First-principles data

PBE0 run on high-temperature hexagonal BaAl2O4, -1.2% (0001) biaxial strain finished: calculated band gap E_g = 6.45 eV; vs observed: BaAl2O4 (P63): optical gap 6.5 eV (roughly, at 10 K, by ultraviolet excitation spectroscopy, on a powder)
r²SCAN run on Ni14CuIn in Amm2, #38 finished: magnitude of e²qQ/h at the In site = 61.8 MHz, highest pure quadrupole resonance frequency of indium = 10.3 MHz
r2SCAN+rVV10 run on K2ZnSnBr6 in R3 finished: E_above_hull = 81 meV per atom, E_coh = 2.88 eV per atom, ρ_calc = 3.47 g/cm^3, formation energy per atom including spin-orbit coupling = -1.286 eV per atom
HSE06 + spin-orbit coupling run on LaAlTe2 in Pm, #6 finished: intrinsic conductivity normalised by the scattering time τ along the axis of highest σ at 300 K = 3.7e-05 ×10¹⁸ per Ω m s, intrinsic conductivity normalised by the scattering time τ along the axis of highest σ at 600 K = 0.025 ×10¹⁸ per Ω m s, intrinsic conductivity normalised by the scattering time τ along the axis of highest σ at 900 K = 0.30 ×10¹⁸ per Ω m s, undoped electrical conductivity normalised by relaxation time τ (second principal axis, 300 K) = 2.3e-05 ×10¹⁸ per Ω m s, undoped electrical conductivity normalised by relaxation time τ (second principal axis, 600 K) = 0.016 ×10¹⁸ per Ω m s, undoped electrical conductivity normalised by relaxation time τ (second principal axis, 900 K) = 0.19 ×10¹⁸ per Ω m s
r2SCAN+U run on Sr2MnPdO6 in R-3, #148 finished: mean Sr on-site force constant = 128 N/m, mean Mn on-site force constant = 277 N/m, mean Pd on-site force constant = 443 N/m, mean O on-site force constant = 156 N/m
r2SCAN + spin-orbit coupling run on Bi12GeO20 in I23, electrons finished: Seebeck coefficient α for a doping density of 1e+18/cm³ at 900 K = -681 μV K⁻¹, Seebeck coefficient α for a doping density of 1e+19/cm³ at 900 K = -483 μV K⁻¹, Seebeck coefficient α for a doping density of 1e+20/cm³ at 900 K = -287 μV K⁻¹, Seebeck coefficient α for a doping density of 1e+21/cm³ at 900 K = -106 μV K⁻¹
r²SCAN run on Ag16Cd7AuSi8O32 in P1, #1 (remark: the magnetic order is undecided) finished: total magnetic moment per atom = 0.02 μB/atom
r²SCAN run on BaPdGe3 in I4mm, #107 finished: ε_2 at 0.5 eV excluding the intraband (Drude) term = 59, ε_2 at 0.75 eV excluding the intraband (Drude) term = 33, ε_2 at 1 eV excluding the intraband (Drude) term = 32, ε_2 at 1.25 eV excluding the intraband (Drude) term = 16, ε_2 at 1.5 eV excluding the intraband (Drude) term = 14, ε_2 at 2 eV excluding the intraband (Drude) term = 15
HSE06 + spin-orbit coupling run on SrAu2SnS4 in I222, #23, electron carriers finished: Seebeck coefficient α for a doping density of 1e+18/cm³ at 900 K = -526 μV K⁻¹, Seebeck coefficient α for a doping density of 1e+19/cm³ at 900 K = -330 μV K⁻¹, Seebeck coefficient α for a doping density of 1e+20/cm³ at 900 K = -153 μV K⁻¹, Seebeck coefficient α for a doping density of 1e+21/cm³ at 900 K = -62 μV K⁻¹
PBEsol run on Ta2BeNb3 in R-3m, #166 finished: atomic volume = 16.5 Å3/atom
r2SCAN+rVV10 run on half-Heusler ZrCoBi(110) deposited on cubic zirconia(110) finished: work of interfacial separation = 1.73 J m-2, shortest interatomic distance across the interface = 1.95 Å, interface dipole potential step ΔV = 1.50 eV
HSE06+BSE run on ZrO2 in P4_2/nmc, #137, +1% uniaxial deformation along [001] finished: ground-state direct-exciton binding energy = 0.375 eV, first bright exciton energy E_X = 5.459 eV, refractive index at λ = 589 nm from the Bethe–Salpeter equation = 2.335; vs observed: ZrO2 (tetragonal, P42/nmc): refractive index 2.05 (film, visible region, approximate)
r²SCAN run on Ta5W in P4/mmm, #123, (110) surface plane, 9.2 Å slab finished: surface energy σ = 2.67 J m-2
HSE06 run on NaBaPdH3 in P6_3/mmc, #194, V_Na (remark: further charges may be stable) finished: (+/-) level relative to the valence band maximum = 0.61 eV, (+/-) level's depth below the conduction band minimum = 1.74 eV
r²SCAN run on YbGa2 in P6_3/mmc, #194 finished: V_zz at the Ga nucleus = 3.72 ×10²¹ V/m², (V_xx − V_yy)/V_zz at the Ga site = 0.00, magnitude of e²qQ/h at the Ga site = 15.4 MHz, highest pure quadrupole resonance frequency of gallium = 7.68 MHz
r²SCAN run on TaCoRh6 in P4/mmm, #123 finished: atomic volume = 13.9 Å3/atom